First-principles data

| Crystal | Symmetry | Case | Method | Remark | Result | expt. |
|---|---|---|---|---|---|---|
| SrMg3Cu | P2_1/m | - | r²SCAN | - | field gradient Vzz (Sr) -2.14 ×10²¹ V/m²; field gradient's asymmetry (Sr) 0.23; quadrupole coupling size (Sr) 15.8 MHz; highest NQR line (Sr) 2.62 MHz; field gradient Vzz (Cu) 3.19 ×10²¹ V/m²; field gradient's asymmetry (Cu) 0.58 | - |
| Sc2HfNi3 | Cmmm | - | r²SCAN | - | bulk modulus 124 GPa | - |
| Rb2LiIrCl6 | I4/m | - | LDA | doubtful: it includes the strain energy of another functional's geometry | formation energy -1.57 eV/atom | - |
| CsBa2CoO4 | Cmcm | - | r2SCAN+U | - | net magnetic moment 0.00 μB/atom | - |
| Zn2AlO2N | Cmc2_1 | - | r²SCAN | - | bulk over shear modulus 2.48; longitudinal sound speed 7.09 km/s; transverse sound speed 3.63 km/s; mean sound speed 4.07 km/s; Debye temperature 541 K; minimum lattice thermal conductivity 1.6 W/(m K) | - |
| (10-3)-oriented MgBe4Se5 surface | P2_1 | - | r2SCAN+rVV10 | - | surface energy 0.60 J/m2 | - |
| Ag2NiRhO4 | P2/m | - | r2SCAN+U | metallic, and in good metals electrons carry most of the heat | bulk over shear modulus 3.82; longitudinal sound speed 5.14 km/s; transverse sound speed 2.26 km/s; mean sound speed 2.55 km/s; Debye temperature 329 K; minimum lattice thermal conductivity 1.0 W/(m K) | - |
| cadmium germanium diphosphide chalcopyrite | - | Cu incorporated on the Ge sublattice (Cu_Ge), on 1 of 10 sublattice sites | HSE | - | calculated widest gap near the Fermi level 1.433 eV; calculated gap between filled and empty levels 0.000 eV | undoped CdGeP2 (I-42d): band gap 1.72 eV |